With r²SCAN+SOC, we obtain for the (110) surface of Sc4ZrRu5 [P4/mmm] (4.5 Å film) a work function φ of 3.90 eV.
With r2SCAN, we obtain for Sc5Pd4Pt [P4/mmm] a mean net atomic charge of Sc from Bader analysis of 1.62 e, a mean net atomic charge of Pd from Bader analysis of -1.57 e and a mean net atomic charge of Pt from Bader analysis of -1.79 e.
With HSE06, we obtain for beta-LiAsSe2 an ion-clamped dielectric constant of 8.61, an index of refraction of 2.93, an optical birefringence of 0.583, a normal-incidence reflectance below the band gap of 0.242 and an electronic polarizability volume of 15.6 Å³ per formula unit.
Calculations on Pb2SeO4F2 [C2/c] with r2SCAN yield a lead electric field gradient (V_zz) of 5.63 ×10²¹ V/m², an asymmetry parameter η of the Pb EFG tensor of 0.76, a selenium electric field gradient (V_zz) of 2.43 ×10²¹ V/m², an asymmetry parameter η of the Se EFG tensor of 0.81, a fluorine electric field gradient (V_zz) of -1.69 ×10²¹ V/m² and an asymmetry parameter η of the F EFG tensor of 0.86.
Calculations on the cubic Cu3TaS4(100)/cubic Ge(100) heterointerface, fit 2 with r²SCAN+rVV10 with HSE06 band edges yield a band offset VBM(film) − VBM(substrate) of -1.11 eV and a band offset CBM(film) − CBM(substrate) of 1.06 eV.
With r2SCAN, we obtain for YSi3 [Cmcm] an elastic shear modulus of 65.4 GPa, a modulus of elasticity in tension of 158 GPa, a Poisson's ratio (μ) of 0.21, a ρ of 3.78 g/cm³, a bulk modulus (K) of 90.6 GPa and a universal anisotropy index A^U of 0.15.
With LDA, we obtain for FeInF6 [R-3] (remark: not the ground state) a maximum local spin moment of 4.127 μB.
Calculations on ZnHgBe2Se4 [Cm] (+3.6% shear strain between [100] and [010]) with HISS yield a calculated band-gap energy of 2.45 eV.
With r2SCAN, we obtain for Nb3LaO9 [C2] a maximum energy harvesting figure of merit of 55.9 GPa.
With HSE06+SOC, we obtain for electrons in La3YZr4O14 [R-3m] a maximum PF/τ at room temperature of 3.4 ×10¹⁰ W/(m K² s), a maximum PF/τ at 600 K of 8.4 ×10¹⁰ W/(m K² s) and a maximum PF/τ at 900 K of 12 ×10¹⁰ W/(m K² s).
With HSE06, we obtain for the (010) surface of CuSb2F12 [P-1] (ending in half a plane of Cu over 6 F, from the bulk band edges) a surface ionisation energy of 11.35 eV.
Calculations on Bi2Hf4SbP [P-3m1] with r2SCAN yield a bare Drude plasma energy of 2.40 eV, a minimum principal-axis bare plasma energy ħω_p,min of 2.12 eV, a first (lowest) plasmon energy of 17.89 eV, a solar-weighted absorptance of an optically thick sample of 47 %, a visible transmittance T_vis at a film thickness of 10 nm of 27 % and a width of the hyperbolic frequency range of 0.00 eV.
With HSE06, we obtain for alpha-PbO [P4/nmm] an assured HSE06 hole DOS effective mass of 3.31 m_e.
Calculations on Cu2SiTe2Se [Cmc21] with r2SCAN yield an energy separation ΔE to the next valence band of 0.25 eV.
Calculations on a dilute Al dopant in hexagonal Laves phase Fe2Ta with r2SCAN (remark: it replaces Fe; with a chemical potential of -0.05 eV for the replaced atom) yield a solution energy E_sol (elemental solute reference) of -0.86 eV.
With r2SCAN, we obtain for a random alloy of Lu0.75Tb0.25VO4 [I41/amd] an average Lu–O bond length of 2.33 Å and an average Tb–O bond length of 2.37 Å.
Calculations on YZnSbO [P4/nmm] with r2SCAN yield an rms thermal displacement of O atoms parallel to c at 298 K of 0.100 Å and a 298 K rms displacement ⟨u_⊥c²⟩^(1/2) of oxygen atoms of 0.082 Å.
Calculations on α-LiIO3 (at 300 K) with r2SCAN yield a cubic anharmonic force as a percentage of the harmonic force at classical thermal displacements of 17, a Γ_4ph as a percentage of Γ_total for heat-carrying phonons of 11 and a coherences' conductivity κ_C as a percentage of total lattice thermal conductivity of 15.
With PBEsol+DMFT, we obtain for InRh2Mn [P4/mmm] (-1% biaxial strain in the (001) plane) a maximum dynamically screened moment of a d shell in the paramagnetic state of 3.989 μB and a largest instantaneous d-electron local moment of 4.092 μB.
With HSE06, we obtain for a (1 0 0)-oriented surface of half-Heusler RhTiSb [F-43m] (outermost layer Rh, subsurface TiSb, from the bulk band edges) a conduction band minimum below the vacuum level of 3.11 eV.
With TM, we obtain for InCuPd2 [P4/mmm] (+2% biaxial strain in the (110) plane, other dimensions held) an electronic density of states near the Fermi level (within about 0.2 eV) of 0.232 states/eV per atom.
Calculations on Al3RhRu2 [Cmmm] with r2SCAN yield an interband ε_2 at 3 eV of 11 and an interband ε_2 at 5 eV of 5.5.
Calculations on TaRhGaO6 [P42nm] with r2SCAN yield a C11 of 295 GPa, a C12 of 215 GPa, a C13 of 177 GPa, a C33 of 427 GPa, a C44 of 71.2 GPa and a C66 of 214 GPa.
With HSE06, we obtain for MnCrNb2 [Fm-3m] (-1% uniaxial strain along [001]) (remark: without LO-TO splitting) a highest Γ-point phonon frequency of 287 cm-1.
With r2SCAN, we obtain for GaZnMg5 [P4/mmm] a density of states at the Fermi energy of 0.35 per eV per atom.
With MS-B86bl, we obtain for L12 Ni3Ge [Pm-3m] an E_form of -0.33 eV per atom. Experimentally, it has a formation enthalpy of -117 kJ/mol.
Calculations on Ag4Mg5Sr2 [Immm] with r2SCAN yield a width of the hyperbolic frequency range of 0.00 eV and an average imaginary part of the interband relative permittivity (800–2500 nm) of 43.
Calculations on Ta2NbBe9 [R-3m] with r2SCAN yield a Nb NQCC (absolute value) of 36.4 MHz and a highest ν_NQR(Nb) of 6.07 MHz.
Calculations on KBCF6 [P21/c] with r2SCAN yield a slope of E_g versus pressure of 242 meV/GPa, a calculated band-gap deformation potential dE_g/d ln V of -4.41 eV, a calculated logarithmic volume derivative of the minimum direct bandgap of -4.65 eV and a bulk modulus (K) of 18.2 GPa.
With r2SCAN, we obtain for Mo3Lu2O12 [Pbcn] an elastic shear modulus of 19.1 GPa, a modulus of elasticity in tension of 47.7 GPa, a Poisson's ratio (μ) of 0.25, a ρ of 4.06 g/cm³, a bulk modulus (K) of 27.7 GPa and a universal anisotropy index A^U of 1.1.
Calculations on Co2CeAs2 [I4/mmm] with r2SCAN yield a magnetization M of 0.29 μB per atom. Experimentally, it has a saturation moment per atom of 0.2 μB (single crystal, 2 K, magnetization against field).
Calculations on Ni8Cd [I4/mmm] with HSE06 yield a mean atomic volume of 12.2 Å³/atom.